Computed values

## Zn<sub>2</sub>CdSTe<sub>2</sub> in I-4m2, No. 119
vdW-DF-C09 results
calculated smallest direct gap: 0.909 eV

## orthorhombic dilithium iron tetrachloride in Imma, No. 74
r2SCAN+U results
electron mass (along b): 6.4 m_e

## CoCu<sub>11</sub>Sr<sub>3</sub>RbO<sub>16</sub> in Cm, No. 8
hybrid DFT (HSE06) results
calculated least direct gap: 2.00 eV
density: 4.97 g/cm³

## CuNa<sub>2</sub>PS<sub>4</sub> in I-4, No. 82
DFT (r2SCAN) results
distance to the next valence band: 0.39 eV

## PtCaO<sub>3</sub> in Cmcm, No. 63
DFT (r2SCAN) results
volume: 11 Å³ per atom
observed: volume 11.40 Å³/atom (diffraction)

## cubic HfO<sub>2</sub>(111)/trigonal Pr<sub>2</sub>O<sub>2</sub>S(0001) heterostructure
r2SCAN+rVV10 with HSE06 band edges results
remark: 4f levels left out
valence offset (film less substrate): -1.50 eV
conduction offset (film less substrate): 0.05 eV

## BiBa<sub>6</sub>I<sub>5</sub> in C2/m, No. 12
r2SCAN+rVV10 results
electrons per atom (filled shells, I 5p): 5.7
band centre from the Fermi level (filled shells, I 5p): -5.68 eV

## RhSr<sub>2</sub>SbO<sub>6</sub> in P2<sub>1</sub>/c, No. 14
r2SCAN + SOC results
valence spin splitting: 0.00 meV
valence spin splitting coefficient α: 0.00 eV Å
conduction spin splitting: 0.00 meV
conduction spin splitting coefficient α: 0.00 eV Å